[Stillinger-Weber (force field)] Zn5S2SeTe2 in Cm, +2% biaxial strain in the (001) plane, other dimensions held: frequency of the lowest Γ-point optical mode (negative values denote imaginary frequencies) = 72.55 cm⁻¹
[DFT (r2SCAN)] Nb12PtGa3 in Pmmm: ε_2 at 0.5 eV excluding the intraband (Drude) term = 142, ε_2 at 0.75 eV excluding the intraband (Drude) term = 71, ε_2 at 1 eV excluding the intraband (Drude) term = 47, ε_2 at 1.25 eV excluding the intraband (Drude) term = 43, ε_2 at 1.5 eV excluding the intraband (Drude) term = 35, ε_2 at 2 eV excluding the intraband (Drude) term = 32
[DFT (r2SCAN)] MgNi2H3 in I4/mmm: V/N = 7.7 Å^3/atom
[DFT (r2SCAN)] LaGa3(BO3)4 in R32: n (E ⊥ c) = 1.871, n (E ∥ c) = 1.784
[DFT (r2SCAN)] Ba2Ga3Al6 in P-62m: worst-axis ρ_0λ = 27.8 ×10⁻¹⁶ Ω m²
[hybrid DFT (HSE06)] K2PdF4 in C2/m, (110) surface, 10.0 Å film: valence band maximum below the vacuum level = 5.97 eV
[HISS] NbIrTiAl in F-43m (remark: not the ground state): V/N = 15.5 Å^3/atom
[HSE06, corrected for spin-orbit coupling] TaCl5 in C2/m: calculated minimum direct band gap = 4.09 eV
[DFT (r2SCAN)] Cs2LiAlCl6 in Fm-3m, at 1.5 GPa: frequency of the lowest Γ-point optical mode (negative values denote imaginary frequencies) = 66.58 cm⁻¹, one-third of the trace of the high-frequency dielectric tensor = 2.959, isotropically averaged refractive index n(λ → ∞) = 1.720, double refraction (n_e − n_o) = 0.000
[DFT (r2SCAN)] SrLaPt2 in P4/mmm: worst-axis ρ_0λ = 16.9 ×10⁻¹⁶ Ω m²
[r2SCAN+U] RbFe(SeO3)(SeO4) in R-3m: V/N = 15.9 Å^3/atom; vs observed: volume 15.41 Å³/atom (diffraction)
[DFT-PBEsol] Ti2AlC MAX phase, +2% uniaxial strain along [0001]: electronic density of states near the Fermi level (within about 0.2 eV) = 0.351 states/eV per atom, strain energy per atom = 4.432 meV atom⁻¹, tension-positive uniaxial stress = 5.094 GPa
[DFT (r2SCAN)] Mo3W5 in C2, on the lattice of Nb3W5: ρ(300 K) = 6.9 μΩ-cm
[DFT (r2SCAN)] Li2P2S6 in C2/m: largest ω_LO among the polar modes = 671 cm⁻¹
[DFT (r2SCAN)] Ruddlesden–Popper Li2SrNb2O7 in Cmcm: average Bader volume of Li = 3.1 Å3, average Bader volume of Sr = 15.4 Å3, average Bader volume of Nb = 8.9 Å3, average Bader volume of O = 14.5 Å3
[r2SCAN+rVV10] La3ScSb5 in P6_3/mcm: V/N = 28.5 Å^3/atom
[DFT (r2SCAN)] SrLa2Cu3Ag3 in P-62m, +1.6% uniaxial strain along [11-20]: cell parameter a = 7.822 Å, lattice constant c = 3.915 Å, crystal density = 6.952 g cm⁻³, mean distance to the closest neighbouring atom = 2.810 Å, minimum first-shell distance around La = 3.228 Å, maximum first-shell bond length around lanthanum = 3.306 Å
[DFT (r2SCAN)] Cu2Mg7O9 in P-1: copper phonon band centre = 204 cm⁻¹, magnesium phonon band centre = 343 cm⁻¹, oxygen phonon band centre = 431 cm⁻¹
[DFT (r2SCAN)] Nb6Ni16Si7 G phase: Re ε_r at 633 nm wavelength = 1.2, imaginary part of the dielectric function at 633 nm = 28
[hybrid DFT (HSE06)] Ta2Ir5Co in Amm2 (remark: doubtful: it includes the strain energy of another functional's geometry): formation energy per atom = -0.66 eV/atom
[DFT (r2SCAN)] LaMgMnGe2 in I-4m2: Re ε_r at 633 nm wavelength = 5.7, imaginary part of the dielectric function at 633 nm = 19
[r2SCAN+U] Cu3TiO4 in P2/m: energy separation to the next valence band of the same spin = 0.00 eV
[PET-OMAD-S (machine-learned potential)] RuPt in P4/mmm, +1.12% shear strain between [001] and [100]: frequency of the lowest Γ-point optical mode (negative values denote imaginary frequencies) = 161.8 cm⁻¹
[hybrid DFT (HSE06)] Fr3Cu2Cl8 in C2/m: highest Cu on-site moment magnitude within atom-centered spheres = 0.73 μB, highest Cl on-site moment magnitude within atom-centered spheres = 0.17 μB
[hybrid DFT (HSE06)] PtAl4Ga in P4/mmm: calculated bandgap energy = 0.00 eV
[DFT (r2SCAN)] UNiGe in Pnma: bulk modulus B_0 = 94 GPa
[hybrid DFT (HSE06)] Ga3AlP4 in P-43m, interstitial Ga (remark: further charges may be stable): ZPL position for electron capture by a center of charge +2 = 1.67 eV, lattice relaxation energy for electron capture by the +2 charge state = 0.18 eV, luminescence peak if a centre of charge +2 captures an electron radiatively = 1.49 eV, emission FWHM at 300 K for electron capture in charge state +2 = 0.24 eV
[DFT (r2SCAN)] Pd6Cu5Bi in Cmmm: reflectivity for light of wavelength 450 nm = 57 %, reflectivity for light of wavelength 550 nm = 61 %, reflectivity for light of wavelength 633 nm = 61 %, reflectivity for light of wavelength 650 nm = 62 %
[LAK] magnetite (iron(II,III) oxide): magnetization M = 0.57 μB/atom; vs observed: saturation moment per atom 0.6 μB (spinel)
[DFT (r2SCAN)] Ti2In in P-3m1: bulk modulus B_0 = 104 GPa
[DFT (r2SCAN)] Mo on GaAs(001): interfacial energy γ = 1.47 J m⁻²
[DFT-PBEsol] Li2HgSiSSe3 in Cm, Cm order with 67% unlike pairs: V/N = 22.9 Å^3/atom